r2SCAN predicts that K2ZrH6 [Ama2] has a volume of 13.2 Å³/atom.
r2SCAN+D3(BJ)-ATM predicts that Fr2LuAgBr6 [Fm-3m] (uniaxially strained by -1.5% along [110]) has a volume of 34.5 Å³/atom.
MACE-MPA-0 (machine-learned potential) gives MgSn3 [I4/mmm] a volume of 26.0 Å³/atom.
PET-MAD-S 1.6 (machine-learned potential) gives K2NaZnF6 [I4/m] (remark: doubtful) a volume of 13.9 Å³/atom.
PBEsol gives LaZrZn6 [P-6m2] a volume of 17.8 Å³/atom.
PBEsol gives WNb2CN2 [Amm2] a volume of 10.6 Å³/atom.
PET-OMAD-S (machine-learned potential) predicts that Mo3RuIrPt [Amm2] has a volume of 14.6 Å³/atom.
MACE-MPA-0 (machine-learned potential) predicts that MgLa2ZrO6 [R-3] (+1% isotropic strain within the (0001) plane) has a volume of 13.7 Å³/atom.
HSE06 gives Al2SnO4F2 [Pnma] a volume of 11.2 Å³/atom.
r2SCAN+D3(BJ) gives VClBr3 [Pmn2_1] (pressurized to 4 GPa) a volume of 25.9 Å³/atom.
r2SCAN gives Sr3LaAl8 [R3m] a volume of 23.1 Å³/atom.
r2SCAN predicts that YbPtGa [Pnma] has a volume of 19.2 Å³/atom.
r2SCAN predicts that Li5Cu2Ni3O10 [P-1] has a volume of 8.4 Å³/atom.
LDA predicts that TlSiTe3 [C2/m] has a volume of 30.3 Å³/atom.
r2SCAN predicts that Ca5(PO4)3Br [P6_3/m] has a volume of 13.3 Å³/atom.
r2SCAN+rVV10 predicts that Pd2VTe6 [Pnnm] has a volume of 25.0 Å³/atom.
r2SCAN+rVV10 gives La3Te2O [C2/m] a volume of 27.2 Å³/atom.
HISS gives ordered Zn0.75Cd0.25Sn2 [Pm-3m] a volume of 25.8 Å³/atom.
r2SCAN predicts that B2 CoFe has a volume of 11.4 Å³/atom. When CoFe (Pm-3m) is measured, the volume is 11.66 Å³/atom (diffraction).
r2SCAN gives Ta2MoFe6 [P-6m2] a volume of 13.3 Å³/atom.
r2SCAN predicts that Ba2RhAg2 [C2/m] has a volume of 29.3 Å³/atom.
PBEsol gives SrPb5Te6 [C2/m] (pressurized to 4.5 GPa) a volume of 31.2 Å³/atom.
r2SCAN gives CaScPd2 [P4/mmm] a volume of 19.7 Å³/atom.
r2SCAN gives Os2GeSi2 [Pbcn] a volume of 14.5 Å³/atom.